Computed values

According to HSE06, platinum titanium sulfide (PtTiS₄) (space group No. 10) has a calculated band gap Eg of 1.19 eV.
At the r²SCAN+rVV10 level, Ca₃Bi₂ intermetallic (space group No. 164) shows a ΔE_hull of 27 meV/atom, a cohesive energy Ec of 3.38 eV atom⁻¹, a ρ of 5.11 g/cm^3 and a formation energy with SOC of -1.005 eV atom⁻¹. Measurements on Ca3Bi2 (P-3m1) find a formation enthalpy of -448 kJ/mol (La2O3 type (D5_2), 298 K).
According to r2SCAN, parakeldyshite (Na₂ZrSi₂O₇) (space group No. 2) has an atomic volume of 12.4 A^3/atom. Experimentally, it has a volume of 12.61 Å³/atom (diffraction).
According to r²SCAN+rVV10, rhombohedral PtTe(0001) grown on t-ZrO₂(001) has a minimum interfacial distance of 3.08 Å and an interface dipole of -0.62 eV.
According to r2SCAN, Sc_Zr in ZrV₂Ga₄ intermetallic (space group No. 139) (substituted fraction x = 1/4) has an electronic DOS in a window of about ±0.4 eV centered on the Fermi energy of 0.450 states/eV per atom.
According to r2SCAN, BaCdAsF (space group No. 129) (remark: without LO-TO splitting) has a maximum zone-center phonon frequency (no LO-TO splitting) of 255 cm-1.
According to r2SCAN, LaPtAl (space group Pnma) has an orbital-resolved DOS at EF for La 5d (eV⁻¹ per La atom) of 0.58, an orbital-resolved DOS at EF for La 4f (eV⁻¹ per La atom) of 0.067, an orbital-resolved DOS at EF for Pt 5d (eV⁻¹ per Pt atom) of 0.12 and an orbital-resolved DOS at EF for Al 3p (eV⁻¹ per Al atom) of 0.32.
At the r2SCAN level, Zr₅Ge₃B (space group No. 193) shows a L* of 76, a CIELAB red-green coordinate a* of -3, a CIELAB b* of 1 and a CIE 1976 a,b chroma of 3.
At the r2SCAN level, MgRh2PdC (space group P4/mmm) shows an EFG tensor eigenvalue Vzz for Mg of -0.36 ×10²¹ V/m², an asymmetry parameter of the electric field gradient at Mg of 0.00, a magnitude of the Mg quadrupole coupling constant of 1.73 MHz, a maximum magnesium nuclear quadrupole resonance (NQR) frequency of 0.519 MHz, an EFG tensor eigenvalue Vzz for Rh of -2.59 ×10²¹ V/m² and an asymmetry parameter of the electric field gradient at Rh of 0.72.
According to r2SCAN, a random solid solution of Gd₂Ti₁.₅Ru₀.₅O₇ (space group No. 227) has an average first-neighbour Ti–O interatomic distance of 1.97 Å and an average first-neighbour Ru–O interatomic distance of 2.00 Å.
At the PBEsol+DMFT level, a (001)-oriented film of lead ruthenium bismuth oxide (Pb₂RuBiO₆) (thickness ≈ 8 Å, indices referred to the ordered cell, Sr substituted for the outermost Pb) shows a largest lasting magnetic moment of any d shell in the paramagnetic regime of 2.334 μB and a maximum equal-time d-shell moment of 2.656 μB.
At the r²SCAN with spin–orbit coupling level, strontium zinc hafnium sulfide (Sr₂ZnHfS₅) (space group No. 36) shows an undoped a-axis Seebeck coefficient at 900 K of -592 μV K⁻¹ and an intrinsic b-axis thermopower at 900 K of 636 μV K⁻¹.
At the r2SCAN level, Ca3Si4 (space group P63/m) shows a compression modulus of 61 GPa.
According to r²SCAN+rVV10, amorphous Zr₀.₆₃Hf₀.₃₂La₀.₀₅O₁.₉₈ (remark: a learned potential made the glass) has an average Born effective charge of Hf of 5.01 e, an average Born effective charge of La of 4.41 e, an average Born effective charge of O of -2.56 e and an average Born effective charge of Zr of 5.13 e.
At the r²SCAN with HSE06 band edges level, vanadium on the Ti site in TiGe₂O₆ (space group No. 15) (remark: further charges may be stable) shows a (0/+) CTL above the VBM of 2.71 eV, a (0/+) CTL below the CBM of 2.42 eV, a (-/0) CTL above the VBM of 3.64 eV and a (-/0) CTL below the CBM of 1.49 eV.
At the PBEsol level, Fr₅Br₄I (space group No. 71) shows a softest optical mode frequency at q = 0 (negative if unstable) of 17.83 cm-1.
According to r²SCAN+U, cerium cobalt oxide (CeCoO₃) (space group No. 63) has a Néel temperature TN of 12 K, a magnetic transition temperature (MFA) of 17 K and an energy width of the spin-wave spectrum of 4.2 meV.
According to r²SCAN+U, V₂SiO₄ (space group No. 227) has an EFG tensor eigenvalue Vzz for O of 6.78 ×10²¹ V/m², an asymmetry parameter of the electric field gradient at O of 0.05, a magnitude of the O quadrupole coupling constant of 4.20 MHz and a maximum oxygen nuclear quadrupole resonance (NQR) frequency of 1.26 MHz.
At the r2SCAN level, SrSn₄ intermetallic (space group No. 63) shows a mean on-site force constant Φii of Sr of 57 N/m and a mean on-site force constant Φii of Sn of 50 N/m.
At the r²SCAN with spin–orbit coupling level, GeSi₃ (space group No. 115) (remark: The undoped crystal's own electrons and holes change the coefficient by 10 μV/K or more up to 10¹⁸ per cm³ at 600 K and up to 10¹⁹ at 900 K, and the second set's often at heavier doping and lower temperature too. Those values hang on the gap, and on giving electrons and holes the same relaxation time. r2SCAN usually makes a gap too narrow. HSE06 gives these bands a gap of 0.89 eV) shows an intrinsic Seebeck coefficient at 300 K with DOS scattering of -272 μV K⁻¹, an intrinsic Seebeck coefficient at 600 K with DOS scattering of -148 μV K⁻¹ and an intrinsic Seebeck coefficient at 900 K with DOS scattering of -67 μV K⁻¹.
At the r²SCAN+U level, KFeBP₂O₈(OH) (space group No. 14) shows an atomic volume of 12.1 A^3/atom.
At the r²SCANh+SOC level, HgZn₃S₃Te (space group No. 160) (under uniaxial strain of -0.8% in the [1-100] direction) (remark: doubtful: the gap is so narrow that the bands may be crossed or inverted) shows a calculated minimum vertical band gap of 0.275 eV.
At the HISS+SOC level, a (100) slab of cadmium mercury sulfide (CdHg₂S₃) (space group No. 119) (8.3 Å thick film) shows a calculated band gap Eg of 2.17 eV.
At the r²SCAN+rVV10 level, CTi2 (space group P-3m1) shows an atomic volume of 13.2 A^3/atom.